formula, symmetry, system, theory, remark, result, experimental value
SmMn7O12, Im-3, -, r2SCAN+U, -, colour CIELAB (L*) 38; colour CIELAB (a*) -7; colour CIELAB (b*) -7; colour CIELAB (C*) 10, -
ScInN2, "Cmmm, No. 65", 1 + 1 superlattice, LDA, -, energy of formation -1.03 eV/atom, -
Mn4OF8, "Cc, No. 9", -, r2SCAN+U, -, field gradient Vzz (O) -8.66 ×10²¹ V/m²; field gradient's asymmetry (O) 0.31; quadrupole coupling size (O) 5.36 MHz; highest NQR line (O) 1.58 MHz, -
CaTiPb2O6, "P4mm, No. 99", -, HSE06, -, computed band gap 1.65 eV, -
KLiZrCl6, P-31c, -, r2SCAN+rVV10, -, field gradient Vzz (K) -0.58 ×10²¹ V/m²; field gradient's asymmetry (K) 0.00; quadrupole coupling size (K) 0.846 MHz; highest NQR line (K) 0.423 MHz; field gradient Vzz (Li) -0.007 ×10²¹ V/m²; field gradient's asymmetry (Li) 0.00, -
CaLaCoNbO6, "Pc, No. 7", at 600 K, r2SCAN+U, -, lattice thermal conductivity 1.8 W/(m K); isotopically pure lattice thermal conductivity 1.8 W/(m K); lattice thermal conductivity in 100 nm grains 1.6 W/(m K); lattice thermal diffusivity 0.58 mm²/s; isochoric heat capacity 3.14 MJ/(m³ K); heat capacity weighted anharmonic linewidth percent of frequency 7.0, -
GaP on Si(001) with Pb incorporated on Si sites at the interface, -, 1.69×10¹⁴ per cm², r2SCAN, -, "energy relative to the main interface site (in place of Si, in the interior of Si) 0.07 eV; energy relative to the main interface site (in place of Si, in the seventh atomic layer of Si) 0.07 eV; energy relative to the main interface site (in place of Si, in the third atomic layer of Si) 0.04 eV; energy relative to the main interface site (in place of Si, in the second atomic layer of Si) 0.15 eV; energy relative to the main interface site (in place of Si, in the first atomic layer of Si) 0.00 eV", -
CuIrO4, "Cmmm, No. 65", -, r2SCAN, -, volume 10.2 Å³/atom, -
Hf3Pb3C4Ge2, "Pmm2, No. 25", -, PBEsol, -, volume 20.2 Å³/atom, -
Cs3Ga7Si6Sb4, "F-43m, No. 216", (100)-oriented surface, r2SCAN+rVV10, perhaps lowered by a distortion, surface energy 0.65 J/m2, -
delta1-MoN, -, +2.4% shear strain between [11-20] and [0001], HSE06, -, lowest optical phonon at the zone centre (negative if imaginary) 485.0 cm⁻¹, -
Cu3Ti-type Cu3Sn, -, +1.6% biaxial strain in the (001) plane, HSE06, -, lowest optical phonon at the zone centre (negative if imaginary) 85.97 cm⁻¹, -
InGaAl2O6, C2/c, at 300 K, r2SCAN, -, lattice thermal conductivity within one 100 nm grain (a) 3.9 W/(m K); lattice thermal conductivity within one 100 nm grain (b) 2.9 W/(m K); lattice thermal conductivity within one 100 nm grain (c) 5.3 W/(m K), -
N-Nb2O5, -, +1.5% biaxial strain in the (100) plane, PET-OMAD-S (machine-learned potential), -, volume 14.3 Å³/atom, unstrained Nb2O5 (C2/c): volume = 11.91 Å³/atom (diffraction)
WMo, "Cm, No. 8", -, r2SCAN, -, mean Bader basin volume (W) 16.4 Å³; mean Bader basin volume (Mo) 15.1 Å³, -
Tl2ReCl4F2, "C2/m, No. 12", -, r2SCAN+rVV10, -, net moment 0.00 μB/atom, -